At the HSE06 level, Hg4Pb3Se2Te5 [R3m, no. 160] shows a calculated min. direct gap of 0.651 eV.

According to r2SCAN, Sr2Ir2InSi [P4mm] has a unit cell dimension a of 4.349 Å, a length of lattice vector c of 7.728 Å, a density of 7.984 g/cm^3, a nearest-neighbor distance averaged over all atoms of 2.715 Å and an average distance from In to its 4 nearest neighbors of 2.717 Å.

At the HSE06 level, Ta4Hf3Ba8O24 [I4/mmm, no. 139] shows a calculated electronic band gap of 3.9 eV.

According to r2SCAN, ordered Ag2In0.5Ga0.5 [C2/m, no. 12] has a principal EFG component V_zz at the Ga site of 6.18 ×10²¹ V/m², a gallium electric field gradient (EFG) asymmetry parameter of 0.30, a magnitude of the Ga quadrupole coupling constant of 25.6 MHz and a highest pure quadrupole resonance frequency of gallium of 13.0 MHz.

At the r²SCAN + SOC level, mobile electrons in TeSeO [P21/m, no. 11] shows a maximum PF/τ at 300 K of 13 ×10¹⁰ W/(m K² s), a maximum PF/τ at 600 K of 44 ×10¹⁰ W/(m K² s) and a maximum PF/τ at 900 K of 85 ×10¹⁰ W/(m K² s).

According to r²SCAN+rVV10, C8H10N2O3 [Cc, no. 9] has a N 2p PDOS per atom integrated over occupied states of 3.3 and a DOS-weighted average of E − E_VBM over occupied N 2p states of -5.31 eV.

According to r²SCAN+rVV10, C9H10ClNO5S [P-1, no. 2] has a ΔE_hull of 357 meV atom⁻¹, an E_coh per atom of 4.61 eV atom⁻¹ and a density of 1.70 g/cm^3.

At the r2SCAN level, Zr5Mg2O12 [P-1, no. 2] (remark: without LO-TO splitting) shows a maximum zone-center phonon frequency (no LO-TO splitting) of 756 cm^-1.

According to r2SCAN, CuNiSr2Ge4 [Amm2, no. 38] has a magnitude of the Cu quadrupole coupling constant of 11.4 MHz and a highest pure quadrupole resonance frequency of copper of 5.68 MHz.

At the r2SCAN level, K3H5P4O14 [C2/c] shows an average volume per atom of 13 Å³/atom. When it is measured, the volume is 12.66 Å³/atom (diffraction).

At the r²SCAN+rVV10 level, the scheelite-type HfGeO4(112)/Ir(001) interface shows an equilibrium interfacial distance d_0 of 1.38 Å.

At the PBEsol level, Al5PtCo4 [P4/mmm, no. 123] shows a density of states within about 0.2 eV of the Fermi energy of 0.350 states/eV per atom.